Formula & Symmetry & Method & Remark & Curie Weiss temperature [K] & experiment \\
\hline
CoCrF$_5$ & No. 71 & r2SCAN+U & - & -66 & - \\
CoBr2 & P-3m1 & r2SCAN+U+rVV10 & - & 4.6 & Curie-Weiss temperature -6 K \\
TaVFe2Sb2 & Pm & r2SCAN & - & -2350 & - \\
LiVCl$_3$ & No. 12 & r2SCAN+U & - & -37 & - \\
V6GaAs & Pm-3 & r2SCAN & - & 12 & - \\
Ag3FeV2O8 & C2/c & r2SCAN+U & - & -17 & - \\
Na$_3$Mo(PO$_4$)$_2$ & No. 164 & r2SCAN+U & - & -78 & - \\
Gd$_2$Ge$_2$O$_7$ (gadolinium pyrogermanate) & No. 1 & r2SCAN & - & -3.8 & - \\
Nb2FePt & P4/mmm & r2SCAN & - & 276 & - \\
Ti3Ni & Pm-3n & r2SCAN & - & 82 & - \\
V$_2$MoZn & No. 65 & r2SCAN & With all its spins parallel, the crystal lies 34 meV per spin above this order in r2SCAN, which is far less than in the model. So its spins don't follow the model, and none of these values can be relied on & -743 & - \\
MnBr$_2$ (manganese(II) bromide) & No. 166 & r2SCAN+U+rVV10 & - & 4.4 & MnBr2 (phase not stated): Curie-Weiss temperature -2 K (70 to 180 K) \\
Gd2Sn2O7 & Fd-3m & r2SCAN & - & -15 & Curie-Weiss temperature -10 K (pyrochlore, magnetic susceptibility) \\
Ti$_3$Te$_2$Se$_2$ & No. 12 & r2SCAN & - & 92 & - \\
ordered CoGa$_{0.5}$Al$_{0.5}$ & No. 123 & r2SCAN & - & -206 & - \\
Cs$_2$MnSnTe$_4$ & No. 70 & r2SCAN+rVV10 & - & -29 & - \\
MgMn$_2$WO$_6$ & No. 14 & r2SCAN+U & - & -85 & - \\
Ba2MnB6O12 & R-3 & r2SCAN+U & - & -0.64 & - \\
CuGaRhO$_4$ & No. 91 & r2SCAN+U & Some of its fitted couplings may be false, so none of these values can be relied on & 19 & - \\
Ti$_5$AuZn$_6$ & No. 71 & r2SCAN & - & 172 & - \\
NiPdTeO$_6$ & No. 102 & r2SCAN+U & - & -88 & - \\
Mn$_2$VO$_5$ & No. 15 & r2SCAN+U & - & -0.52 & - \\
CaZrIrO6 & P-31c & r2SCAN & - & -170 & - \\
KAg$_2$FeV$_2$O$_8$ & No. 147 & r2SCAN+U & - & -5.9 & Curie-Weiss temperature -20 K (roughly, from the magnetic susceptibility, on a powder) \\
V$_3$CoRh$_2$ & No. 65 & r2SCAN & - & -120 & - \\
CaCr$_2$O$_4$ (calcium chromite) & No. 62 & r2SCAN+U & - & -56 & CaCr2O4 (Pmmn): Curie-Weiss temperature -564 K (from a Curie–Weiss fit, on a single crystal) \\
Zr$_2$Cr$_3$Ir & No. 63 & r2SCAN & - & -1170 & - \\
K2NiF4-type distrontium ruthenate & - & r2SCAN & - & 319 & - \\
AgIrBr2F4 & P-1 & r2SCAN & - & -8.4 & - \\
Ra2AcRuO6 & C2/m & r2SCAN & - & -165 & - \\
Ba$_3$NiO$_5$ & No. 140 & r2SCAN & - & 82 & - \\
langbeinite-type K$_2$Ni$_2$(SO$_4$)$_3$ & - & r2SCAN+U & - & -12 & - \\